First-principles data

crystal  symmetry  system  method  remark  result  measured
Be3SiB2  #115  -  DFT (r2SCAN)  -  formation energy -0.04 eV/atom  -
CaCuIn2  Cmcm  -  r2SCAN+rVV10  -  volume 21.8 Å³/atom  volume = 22.09 Å³/atom (diffraction)
HCl phase III  -  -  r2SCAN+rVV10  -  net magnetic moment 0.00 μB/atom  -
Ca2MnWO6  #146  -  r2SCAN+U  -  volume 12.3 Å³/atom  -
Sr2Ca5N10  #12  -  DFT (r2SCAN)  -  formation energy -0.68 eV/atom  -
SiO2(100) surface  #4  13.0 Å thick film  PBE0@PBE  -  surface ionization energy 8.58 eV  SiO2 (amorphous): surface ionisation energy = 9.4 eV
CaPbS2  P4/mmm  -  DFT-PBE  -  volume 25.3 Å³/atom  -
ScTiB4  #191  -  the RPA on formation and cohesion (on PBEsol's orbitals)  -  cohesive energy by the RPA 5.96 eV per atom  -
NbMnN  I41md  -  PET-OMat-S (machine-learned potential)  doubtful: it relaxed to a cell whose proportions differ from the given one's by over 8%  lowest optical phonon at the zone centre (negative if imaginary) 115.3 cm⁻¹  -
Ba2La2As3  #199  -  DFT (r2SCAN)  -  largest atomic moment 0.16 μB; magnetisation 0.04 T; size of the spin polarisation at Fermi level 61 %; lead of parallel spins over the best other order 9 meV per magnetic atom  -
RaBe2N2  #140  temperature: 300  DFT (r2SCAN)  -  lattice thermal conductivity in its best direction at 300 K by the Boltzmann equation in r2SCAN 13.39 W/(m K); lattice thermal conductivity in r2SCAN at 300 K in the worst direction 4.54 W/(m K); ratio of the lattice thermal conductivity in r2SCAN at 300 K in the best direction to that in the worst 2.9; mean lattice thermal conductivity with one isotope of each element at 300 K by the Boltzmann equation in r2SCAN 10.47 W/(m K); mean width of the phonons, as a share of their frequency, at 300 K by the Boltzmann equation in r2SCAN 2.3 %; share of the lattice thermal conductivity that is tunnelling between modes at 300 K by the Boltzmann equation in r2SCAN 3 %  -
Cs3AgO  #148  -  DFT (r2SCAN)  -  net magnetic moment 0.00 μB/atom  -